r2SCAN meta-GGA run on Cs2LiAu3F12 (R-3) finished: hole effective mass in the ab plane = 3.6 m₀, hole effective mass along the c axis = 10 m₀
AM05 run on AlN (P4_2/mnm), (110) facet, 13.1 Å slab finished: conduction band minimum below the vacuum level = 3.17 eV; vs experiment: AlN (wurtzite, P63mc): surface electron affinity 1.9 eV (298 K)
PET-OMAD-S (machine-learned potential) run on KLi6AsO6 (R-3m) finished: lowest zone-center optical phonon frequency (negative if imaginary) = 108.0 1/cm, Tr(κL)/3 at 300 K = 6.855 W/m-K, 300 K lattice thermal conductivity (LTC) transverse to the c axis = 6.861 W/m-K, lattice thermal conductivity in the c direction at 300 K = 6.844 W/m-K, κl,avg (300 K, no isotope scattering) = 6.948 W/m-K
r2SCAN meta-GGA run on FeNi4Cu3 (I4/mmm) finished: ρ × λ (worst axis) = 9.89 ×10⁻¹⁶ Ω m², current spin polarization = 61 %
HSE06 hybrid DFT run on chalcopyrite AgInS2 finished: unit cell dimension a = 5.915 angstrom, cell parameter along the c axis = 11.35 angstrom, ρ = 4.797 g/cc, mean nearest-neighbour distance = 2.502 angstrom, minimum first-shell coordination distance d_min of S = 2.476 angstrom, longest S bond length in the first coordination shell = 2.581 angstrom; vs experiment: a = 5.82 Å (chalcopyrite, 300 K), density 4.97 g/cm³ (chalcopyrite)
r2SCAN meta-GGA run on Y2Ni4ZnGe3 (P-4m2) finished: Y 4d partial density of states at the Fermi level per eV per Y atom = 0.65, Ni 3d partial density of states at the Fermi level per eV per Ni atom = 0.63, Zn 3d partial density of states at the Fermi level per eV per Zn atom = 0.015, Ge 4s partial density of states at the Fermi level per eV per Ge atom = 0.024, Ge 4p partial density of states at the Fermi level per eV per Ge atom = 0.37
DFT (PBEsol) run on CsLuScF7 (Amm2) finished: V/N = 15.7 A^3/atom
r2SCAN and HSE06 run on MnAl2SeS3 (P1) finished: wavenumber ν̃ of the most intense IR line = 431 1/cm, integrated intensity of the strongest infrared absorption band = 654 km/mol, infrared intensity sum = 2783 km/mol, highest LO frequency of the IR-active modes = 493 1/cm
PET-MAD-S 1.6+D3(BJ) (machine-learned potential) run on GeZr3O8 (I-42m) finished: V/N = 10.9 A^3/atom; vs experiment: volume 10.91 Å³/atom (diffraction)
r2SCAN+rVV10 run on ZrSiTe4 (Cmc21) finished: electron effective mass me* along the a direction = 0.39 m₀, electron effective mass me* along the c direction = 0.49 m₀, electron effective mass along the b axis = 0.56 m₀
r2SCAN meta-GGA run on Ba2AgSn (Fm-3m) finished: plasma energy = 3.51 eV, vF,rms = 4.35 ×10⁵ m/s, ρ0 × λ = 22.2 ×10⁻¹⁶ Ω m²
r2SCAN meta-GGA run on Sc2AuS (Cmcm) finished: width of the hyperbolic region = 0.00 eV, average interband ε₂ between 800 and 2500 nm = 27
r2SCAN meta-GGA run on Cr3Fe3GeAs2 (P-62m) finished: ratio of absorption cross-section to particle volume for a small sphere suspended in water at wavelengths of 400 to 700 nm = 14 μm²/μm³, ratio of absorption cross-section to particle volume for a small sphere suspended in water at wavelengths of 700 to 1350 nm = 6.4 μm²/μm³
r2SCAN meta-GGA run on ThO (Fm-3m) finished: net magnetic moment μ = 0.00 μB/atom
SevenNet-0 (machine-learned potential) run on Hf2TiSi6 (C222) finished: lowest zone-center optical phonon frequency (negative if imaginary) = 87.97 1/cm
r2SCAN+rVV10 run on Te2BrCl (C2/m) finished: effective hole mass along a direction tilted 11° from the c axis = 1.1 m₀, hole mass along the b-axis = 1.8 m₀, mh* (11° from a*) = 2.5 m₀
HSE06 hybrid DFT run on K2AuAlCl6 (C2) finished: computed minimum direct band gap = 5.61 eV, computed band-gap energy (incl. SOC) = 5.09 eV, computed smallest same-k valence-to-conduction gap with SOC = 5.35 eV
r2SCAN meta-GGA run on K3MnCrO8 (R3m), self-localized hole finished: stabilisation energy of the self-trapped state = 0.41 eV, energy level above the valence band maximum = 1.05 eV, energy cost of the lattice distortion = 0.64 eV, hopping activation energy Ea = 0.19 eV
SevenNet-0 (machine-learned potential) run on KAc2OsSe6 (Fm-3m) finished: lowest zone-center optical phonon frequency (negative if imaginary) = -97.59 1/cm
DFT (PBEsol) run on wadsleyite-type Zn2SiO4 finished: computed min. direct gap = 2.346 eV; vs experiment: Zn2SiO4 (willemite, R-3): band gap 5.4 eV
DFT (PBEsol) run on Pd3Pt5 (Amm2) finished: D(E) averaged from about 0.4 eV below to about 0.4 eV above EF = 1.674 states/eV per atom, isotropic shear modulus μ (Hill approximation) = 60.07 GPa, Hill Young's modulus EH = 167.0 GPa, ω_max(Γ) of the simulation cell = 221.5 1/cm, Poisson's ratio (Voigt–Reuss–Hill average) = 0.390, isotropic aggregate VP = 4.299 km/s
HSE06 hybrid DFT run on BaIr (R-3m), at 2 GPa finished: computed bandgap energy = 0.00 eV
r2SCAN meta-GGA run on La2ScVS6 (P2_1/c) (remark: without LO-TO splitting) finished: highest phonon wavenumber at q = 0 (without LO–TO splitting) = 360 1/cm
r2SCAN meta-GGA run on Hf3ZrCo2 (Pmc2_1) finished: Hf–Co nearest-neighbor distance = 2.49 angstrom, Zr–Co nearest-neighbor distance = 2.49 angstrom
r2SCAN meta-GGA run on KNbS2 (P6_3/mmc) finished: vibrational free energy at 50 K = 43 meV atom⁻¹, vibrational free energy at 100 K = 41 meV atom⁻¹, vibrational free energy at 200 K = 28 meV atom⁻¹, vibrational free energy at 298 K = 5 meV atom⁻¹, vibrational free energy at 600 K = -105 meV atom⁻¹, vibrational free energy at 1000 K = -309 meV atom⁻¹
r2SCAN meta-GGA run on Zr2ZnSi (P2_1/m) finished: bulk modulus K = 131 GPa
r2SCAN+rVV10 run on HSO3F (P2_12_12_1) finished: S quadrupolar coupling magnitude = 13.5 MHz, highest-frequency S NQR line = 7.62 MHz, electric field gradient Vzz at F = 24.7 ×10²¹ V/m², ηQ(F) = 0.03
r2SCAN meta-GGA run on Y3RhPd2InSn2 (Amm2) finished: 5p-projected electron count per Sn site in the occupied bands = 2.9, Sn 5p-band center vs. EF (occupied states) = -2.77 eV
r2SCAN with HSE06 band edges run on Ca2BiGaO6 (P2_1/c), nitrogen substituting for oxygen, on the 4e position, fractional coordinates 0.36, 0.21, 0.05 finished: transition level ε(0/−1) measured from the VBM = 2.32 eV, transition level ε(0/−1) measured down from the CBM = 0.42 eV
r2SCAN meta-GGA run on Au3Cd (Pm-3m) finished: avg. Bader vol. (Au) = 19.1 Å³, avg. Bader vol. (Cd) = 14.9 Å³
HSE06 hybrid DFT run on Ruddlesden–Popper Ba3Sn2O7 finished: computed bandgap energy = 3.63 eV
r2SCAN meta-GGA run on Ba2AuZn3 (Fmmm) finished: rigidity modulus = 10.3 GPa, tensile modulus = 28.4 GPa, Poisson ratio = 0.37, ρ = 6.59 g/cc, K = 36.2 GPa, elastic anisotropy (universal index) = 0.38